Entropy at 300 K: theory against experiment

antifluorite Na2S (Fm-3m). Calculations give 95.61 J/(K mol Na2S) with DFT-PBEsol, 97.47 J/(K mol Na2S) with DFT-PBE, 92.28 J/(K mol Na2S) with DFT (LDA) and 97.59 J/(K mol Na2S) with PET-OMAD-S (machine-learned potential). In the lab it is 96.2 J/(mol K) (standard entropy, cubic, 298 K).

6H-SiC (P63mc). Calculations give 17.33 J/(K mol SiC) with DFT-PBEsol and 17.51 J/(K mol SiC) with PET-OMAD-S (machine-learned potential). Measurements give 16.5 J/(mol K) (standard entropy, 6-layer polytype, 298.15 K, evaluated compilation) and 16.485 J/(mol K) (standard entropy, alpha (6H), 298.15 K, low-temperature calorimetry).

wulfenite (PbMoO4) (I41/a). Calculations give 162.9 J/(K mol PbMoO4) with PET-OMAD-S (machine-learned potential) and 159.4 J/(K mol PbMoO4) with DFT-PBEsol. In the lab it is 166 J/(mol K) (standard entropy, tetragonal), 166.1 J/(mol K) (standard entropy, wulfenite, 298.15 K), 160.9 J/(mol K) (standard entropy, 298.15 K, low-temperature heat capacity) and 38.5 cal/(mol K) (standard entropy, single crystal, 298 K).

rock-salt CaS (Fm-3m). Calculations give 55.7 J/(K mol CaS) with DFT-PBEsol, 53.82 J/(K mol CaS) with DFT (LDA), 57.48 J/(K mol CaS) with DFT-PBE and 56.74 J/(K mol CaS) with PET-OMAD-S (machine-learned potential). Measurements give 13.5 cal/(mol K) (standard entropy, crystalline solid, 298.15 K, low-temperature calorimetry) and 56 J/(mol K) (standard entropy, 298 K).